When electron transport in MgAlO(PO₄) (P2₁/c, #14) is calculated with HSE06 + spin-orbit coupling, the Seebeck coefficient at 300 K (doping 1e+18 per cm³) is -402 μV/K, the Seebeck coefficient at 300 K (doping 1e+19 per cm³) is -211 μV/K and the Seebeck coefficient at 300 K (doping 1e+20 per cm³) is -67 μV/K.

When Sc5Se6 (C2/m) is calculated with r²SCAN, the bulk modulus is 72 GPa.

When Ti₆MnFe₅ (Immm, #71) is calculated with r²SCAN, the net moment is 0.00 μB per atom.

When Cs₆GaSb₃ (P2₁/m, #11) is calculated with r2SCAN+rVV10, the volume is 43.3 Å³ per atom. In the lab, it shows a volume of 44.01 Å³/atom (diffraction).